r²SCAN+SOC run on V3Ge (P4/mmm) finished: density of states within about 0.2 eV of the Fermi level = 0.974 states/eV per atom, mean Fermi velocity = 2.297 10⁵ m/s
r²SCAN+U run on Ni0.25Co0.75TiO3 (R-3), random alloy finished: mean sizes of spin moments in atomic spheres (Co) = 2.58 μB, mean sizes of spin moments in atomic spheres (Ni) = 1.70 μB
HISS run on trigonal Ni2Sn3 (No. 164) (remark: doubtful: it relaxed to a cell whose proportions differ from the given one's by over 8%) finished: density of states within about 0.4 eV of the Fermi level = 0.368 states/eV per atom
r²SCAN run on orthorhombic Ca5Ge2As6 (No. 55) finished: volume = 24 Å³/atom
r²SCAN+U run on rhombohedral CrSnO2 (No. 166) finished: unscreened plasma energy of free electrons = 6.69 eV, least unscreened plasma energy over polarisations = 0.80 eV, lowest plasmon = 10.56 eV, plasmonic quality −ε1/ε2 at 633 nm = 2.8, sunlight absorbed by an opaque piece = 36 %
r²SCAN run on MgGa2Se4 (I-4) finished: powder d = 21.1 pm/V, largest d with pump and harmonic polarised alike = 28.9 pm/V, Miller ratio = 0.178 pm/V
r²SCAN + spin-orbit coupling run on trigonal AgCu(BF4)2 (No. 164), hole-type charge carriers (remark: The undoped crystal's own electrons and holes change the coefficient by 10 μV/K or more up to 10¹⁹ per cm³ at 600 K and up to 10²⁰ at 900 K, and the second set's often at heavier doping and lower temperature too. Those values, of which some even have their sign reversed, hang on the gap, and on giving electrons and holes the same relaxation time. r2SCAN usually makes a gap too narrow. HSE06 gives these bands a gap of 3.28 eV; The holes are so heavy that they may hop rather than move in bands, which the calculation assumes) finished: highest power factor over relaxation time (300 K) = 0.14 ×10¹⁰ W/(m K² s), highest power factor over relaxation time (600 K) = 0.078 ×10¹⁰ W/(m K² s), highest power factor over relaxation time (900 K) = 0.063 ×10¹⁰ W/(m K² s)
r²SCAN+U run on CoSb2O4 (P42/m) finished: percent change of axes for 1 percent of volume (a) = 0.39, percent change of axes for 1 percent of volume (c) = 0.21
r²SCAN run on monoclinic CuMgSi2O6 (No. 15) finished: energy above hull = 64 meV/atom, cohesive energy = 5.73 eV/atom, density = 3.87 g/cm³
r²SCAN run on AgRu(PO4)2 (C2/m), at 300 K finished: median speed (heat carriers along the best direction) = 2.6 km/s, median lifetime (heat carriers along the best direction) = 1.6 ps
SCAN run on trigonal PbCd3S2Te2 (No. 156) finished: computed smallest direct gap = 0.589 eV
rigid-ion Morse (force field) run on tetragonal germanium(IV) oxide, [001], [110] shear strain component = +6.75% (remark: without LO-TO splitting) finished: highest zone-center phonon frequency = 983 cm-1; vs experiment: unstrained GeO2 (rutile-type, P42/mnm): highest zone-centre phonon = 873 cm⁻¹ (300 K, micro-Raman spectroscopy)
HSE run on In4Al7GeP12 (P1), close pair (remark: doubtful: the reference from which the result counts may be unsound) finished: interaction energy of the pair (negative for attraction) = -0.385 eV
r²SCAN run on rhombohedral Ba2PrSbO6 (No. 148) finished: density = 6.57 g/cm³; vs experiment: Ba2PrSbO6 (Fm-3m): density = 6.676 g/cm³
r²SCAN run on monoclinic PtAu2F8 (No. 14) finished: electron density of states mass = 2.1 m_e, effective density of conduction states at 300 K = 7.5e+19 per cm³, distance to the next conduction band of its spin = 0.11 eV, distance to the conduction bottom of the other spin = 1.00 eV, hole mass = 6.8 m_e, hole density of states mass = 7.8 m_e
the study of a defect in HSE06 (with r²SCAN's lattice and size correction) run on monticellite (CaMgSiO4) (Pnma), In on Mg's site finished: defect's donor level by HSE06, below the conduction-band bottom = 1.50 eV, defect's acceptor level by HSE06, above the valence-band top = 5.03 eV, defect's deepest level by HSE06, from the nearer band edge = 1.50 eV
r²SCAN run on tetragonal SrCrRuP2 (No. 119) finished: log moment slope with log volume = 0.57, hydrostatic bulk modulus = 76.2 GPa
HSE06+D3(BJ) run on trigonal HfSn2S4Se2 (No. 164) finished: computed smallest direct gap = 2.041 eV, median energy of the optical transitions = 5.833 eV
r²SCAN run on Cr2As (P4/nmm) finished: resistivity times mean free path along worst axis = 19.9 ×10⁻¹⁶ Ω m²
r²SCAN with HSE06 band edges run on orthorhombic Si2(CN2)N2 (No. 41), antisite silicon on the nitrogen sublattice (SiN), 8b (0.03, 0.09, 0.06) (remark: further charges may be stable) finished: unpaired electrons (charge +3) = 0.00, unpaired electrons (charge +1) = 0.00, unpaired electrons (charge 0) = 1, unpaired electrons (charge -1) = 0.00
HSE run on wurtzite aluminium nitride, substitutional tantalum impurity at the aluminum site (TaAl) finished: transition level above valence band (+2/+1) = 3.31 eV, transition level below conduction band (+2/+1) = 2.29 eV, transition level above valence band (+1/0) = 4.02 eV, transition level below conduction band (+1/0) = 1.58 eV, transition level above valence band (0/-1) = 5.38 eV, transition level below conduction band (0/-1) = 0.22 eV
r²SCAN run on MgGa2As2 (P2/m) finished: resistivity times mean free path along worst axis = 346 ×10⁻¹⁶ Ω m²
optB88-vdW run on cubic YbPdCu4 (No. 216) (remark: doubtful) finished: density of states within about 0.2 eV of the Fermi level = 0.235 states/eV per atom
r²SCAN+rVV10 run on CuS2(110)/hexagonal GaN(11-20) finished: shortest distance across = 1.75 Å, interface dipole = 0.33 eV